Simulation summary

DFT (r2SCAN) predicts that AlB₅N₆ (P3m1, No. 156) (biaxially strained by +1.5% in the (0001) plane) has a softest optical mode frequency at q = 0 (negative if unstable) of 164.6 cm^-1, a lattice thermal conductivity at 300 K, averaged over x, y and z of 158.8 W/m-K, a κ_lat ⊥ c at 300 K of 201.3 W/m-K and a direction-averaged lattice contribution to the thermal conductivity at 300 K with every element isotopically pure of 192.2 W/m-K.

hybrid DFT (HSE06) predicts that Cu₃W (Pm3̄m, No. 221) (remark: doubtful) has a softest optical mode frequency at q = 0 (negative if unstable) of 129.1 cm^-1.

HSE03 gives PdV₂Si₂ (Immm, No. 71) (using the Ti₂PdSi₂ cell parameters) a softest optical mode frequency at q = 0 (negative if unstable) of 99.84 cm^-1.

DFT-PBEsol predicts that Mo₃TiC₂Sn₂ (P3m1, No. 156) has a softest optical mode frequency at q = 0 (negative if unstable) of 64.75 cm^-1, a phonon-limited basal-plane resistivity at 300 K of 25.25 micro-ohm cm, a c-axis resistivity due to electron-phonon scattering at 300 K of 55.63 micro-ohm cm, an electron-phonon coupling constant λ of 0.489 and an electron mean free path (EMFP) at 300 K of 4.871 nm.

DFT (r2SCAN) gives WTi₃N₂ (Imma, No. 74) a softest optical mode frequency at q = 0 (negative if unstable) of -48.92 cm^-1.

DFT (r2SCAN) predicts that hexagonal close-packed lutetium (+1.5% axial strain in the [112̄0] direction) has a softest optical mode frequency at q = 0 (negative if unstable) of 68.98 cm^-1.

EAM (force field) gives AuPd₂Zr (I4/mmm, No. 139) (under 10 GPa) a softest optical mode frequency at q = 0 (negative if unstable) of 105.4 cm^-1.

Experiment gives ZnTe (F-43m) a thermal conductivity of 18 W/(m K) (300 K) and a thermal conductivity of 0.18 W/(cm K) (300 K, lattice part). Experiment gives ZnTe (cubic, F-43m) a thermal conductivity of 0.18 W/(cm K), or 18 W/(m K) (300 K). DFT-PBEsol predicts that hexagonal zinc telluride (P6₃mc, No. 186) has a softest optical mode frequency at q = 0 (negative if unstable) of 42.28 cm^-1, a lattice thermal conductivity at 300 K, averaged over x, y and z of 17.63 W/m-K, a κ_lat ⊥ c at 300 K of 17.52 W/m-K, a c-axis component of the lattice thermal conductivity tensor at 300 K of 17.87 W/m-K and a direction-averaged lattice contribution to the thermal conductivity at 300 K with every element isotopically pure of 18.29 W/m-K.

PET-OMat-S (machine-learned potential) gives Y₃AsS₂ (P3̄m1, No. 164) a softest optical mode frequency at q = 0 (negative if unstable) of 105.1 cm^-1.

DFT-PBEsol predicts that Zr₃Lu (Pmm2, No. 25) has a softest optical mode frequency at q = 0 (negative if unstable) of 74.15 cm^-1, an electron-phonon coupling constant λ of 0.397 and an electron mean free path (EMFP) at 300 K of 5.346 nm.

HISS gives Cu₂NiW (P4mm, No. 99) a softest optical mode frequency at q = 0 (negative if unstable) of 117.2 cm^-1.

DFT-PBEsol predicts that Sr2CaSb2 (Cmc21) has a softest optical mode frequency at q = 0 (negative if unstable) of 52.03 cm^-1.